[r2SCAN] GaPtSc [Pnma]: theoretical density = 9.94 g/cm³, formation energy ΔEcp relative to the most competing phases = -82 meV atom⁻¹, cohesive energy = 5.33 eV per atom, density of states at the Fermi level = 0.43 per eV per atom
[rev-vdW-DF2] BNI [Aem2]: magnetic moment = 0.00 Bohr magnetons per atom
[r2SCAN] BeMg₄O₂₅Si₁₀ [Cc]: magnetic moment = 0.00 Bohr magnetons per atom
[PBE] BeGaGeNdRu₂ [P4mm]: E_f = -0.47 eV per atom
[r2SCAN] Li2BiSe2Br [R3m]: E_f = -1.12 eV per atom
[r2SCAN+rVV10] BaBrInS₂ [C222₁]: E_f = -1.64 eV per atom
[r2SCAN+rVV10] LiTh2Te3 [P-3m1]: magnetic moment = 0.00 Bohr magnetons per atom
[r2SCAN+rVV10] SSeTa [P6₃mc] (remark: the magnetic order is undecided): Fermi-level spin polarization magnitude = 46 %
[HSE06+D3] Po₂TeY₂ [R3̄m]: atomic volume = 33.4 Å³ per atom
[r2SCAN] As₂Cd₂Eu [P3̄m1]: atomic volume = 25.1 Å³ per atom
[HSEsol] AgCs₂S₄Ta [Fddd]: atomic volume = 31.5 Å³ per atom; vs observed: volume = 32.40 Å³/atom (diffraction)
[r2SCAN+rVV10] CdI₃Li [Pm]: magnetic moment = 0.00 Bohr magnetons per atom